First-principles data

Formula & Symmetry & System & Method & Remark & Result & experiment \\
\hline
Li4ZnN2 & #166 & - & DD-PBE0 & - & calculated maximum gap around the Fermi energy 2.289 eV; calculated HOMO-LUMO gap 2.289 eV & - \\
Rb2CdSbH & #11 & Al incorporated on the Cd sublattice, 1-in-6 replacement & HSE06 & - & calculated maximum gap around the Fermi energy 1.048 eV; calculated HOMO-LUMO gap 1.048 eV; total magnetic moment per cell 1 μ_B; highest spin magnetic moment among all atomic sites 0.045 μ_B & - \\
Al2PSb & #122 & As incorporated on the Sb sublattice, 1-in-16 replacement & GW (G₀W₀@r²SCAN) & - & calculated maximum gap around the Fermi energy 1.729 eV; calculated HOMO-LUMO gap 1.729 eV & - \\
Ti3SiO8 & #6 & neutral Si-on-Ti antisite (site 1 of 3), 24 atoms per supercell & GW (G₀W₀@PBEsol) & - & calculated maximum gap around the Fermi energy 5.504 eV; calculated HOMO-LUMO gap 5.504 eV & - \\
anti-bixbyite Mg3N2 & - & Na incorporated on the Mg sublattice, 1-in-24 replacement & HSE06 & - & calculated maximum gap around the Fermi energy 1.825 eV; calculated HOMO-LUMO gap 0.597 eV; total magnetic moment per cell 1 μ_B; highest spin magnetic moment among all atomic sites 0.425 μ_B & undoped Mg3N2 (Ia-3): band gap = 2.8 eV \\
Li5NBr2 & Immm & Se substituting for Br, 1 in 8 & B1WC & - & calculated maximum gap around the Fermi energy 2.388 eV; calculated HOMO-LUMO gap 0.548 eV; total magnetic moment per cell 1 μ_B; highest spin magnetic moment among all atomic sites 0.362 μ_B & - \\
hexagonal delafossite ScCuO2 & - & Lu incorporated on the Sc sublattice, x_Lu = 5.56% & HSE06 & - & calculated maximum gap around the Fermi energy 3.706 eV; calculated HOMO-LUMO gap 3.706 eV & undoped ScCuO2 (phase not stated): band gap = 3.5 eV \\
ScAgH4Cr2O10 & P-1 & Nb substituting for Cr, 1 in 6 & HSE06 & doubtful & calculated maximum gap around the Fermi energy 1.633 eV & - \\
YVO4 & #141 & Au incorporated on the Y sublattice, 1-in-6 replacement & GW (G₀W₀@r²SCAN) & - & calculated maximum gap around the Fermi energy 2.435 eV; calculated HOMO-LUMO gap 2.160 eV & undoped YVO4 (I41/amd): band gap = 3.8 eV \\
Si5CGe4 & I-4 & - & HSEsol & - & calculated maximum gap around the Fermi energy 1.114 eV; calculated HOMO-LUMO gap 1.114 eV & - \\
BaSrZnAs2 & #36 & - & HISS & - & calculated maximum gap around the Fermi energy 1.397 eV; calculated HOMO-LUMO gap 1.397 eV & - \\
tetragonal BaMoO4 & - & Pd incorporated on the Mo sublattice, 1-in-4 replacement & HSE06 & - & calculated maximum gap around the Fermi energy 2.475 eV; calculated HOMO-LUMO gap 2.475 eV & undoped BaMoO4 (I41/a): band gap = 4.43 eV (Urbach fit of absorption edge) \\